First-principles data

K$_{2}$RhInH$_{6}$ (space group Fm-3m); hybrid DFT (HSE06); theoretical E$_{g}$^dir 1.21 eV; calculated density 3.64 g/cm3; decomposition energy ΔE$_{d}$ (compound minus competing phases) 85 meV/atom
fcc gold, (211) slab; DFT (PBE); surface energy 0.82 J m⁻²; vs expt.: Au (Fm-3m): mean surface energy = 1.4 J/m² (solid-vapor)
Na2SnBi (space group P4/mmm); r2SCAN+rVV10; reflectivity R(λ = 633 nm) 68 %; reflectance difference between polarizations at 633 nm 85 points
SnGe (space group R3m), +1.6% biaxial (0001) strain at constant perpendicular cell length; PBE+D3; theoretical electronic band gap 0.00 eV
MgCuAs (space group P6$_{3}$mc); DFT (r2SCAN); ΔH$_{f}$ -0.40 eV per atom
Hg$_{2}$SiO$_{4}$ (space group Fddd); DFT (r2SCAN); calculated density 8.20 g/cm3; decomposition energy ΔE$_{d}$ (compound minus competing phases) 15 meV/atom; cohesive energy (E$_{coh}$) 3.93 eV per atom
MgRu$_{2}$P$_{2}$ (space group I4/mmm), element: Mg; PBEsol, harmonic; lowest Γ-point optical phonon frequency (PBEsol, negative if imaginary) 156 1/cm; highest zone-centre vibrational frequency in PBEsol neglecting LO–TO splitting 519 1/cm; lowest phonon frequency at cell-doubling q-points (PBEsol, negative if imaginary) 79 1/cm; PBEsol minimum phonon frequency ω$_{min}$ (negative if imaginary, otherwise set to 0) 0 1/cm; ω$_{max}$ (PBEsol phonons) 519 1/cm; average phonon wavenumber in GGA-PBEsol 251 1/cm
tetragonal yttrium oxide chloride; DFT (r2SCAN); E$_{ST}$(h⁺) 0.58 eV; self-trapped hole (STH) level above E$_{v}$ 1.57 eV
Li2CuN (space group P6/mmm); r2SCAN+rVV10; theoretical electronic band gap 0.00 eV
Mg$_{3}$Zn$_{2}$O$_{5}$ (space group C2/m), neutral vacancy on the O sublattice (V$_{\mathrm{O}}$) (next to 3 Mg and 3 Zn), 30-atom cell, μ$_{i}$ = μ$_{i}$(pure element); DFT (PBEsol); formation energy E$_{f}$ 5.10 eV
KSnSb (space group P63mc); HSEsol; V/N 35.6 Å³ per atom; vs expt.: volume = 35.89 Å³/atom (diffraction)
AlGeMoO$_{6}$ (space group Cmmm); r2SCAN+U; V/N 9.7 Å³ per atom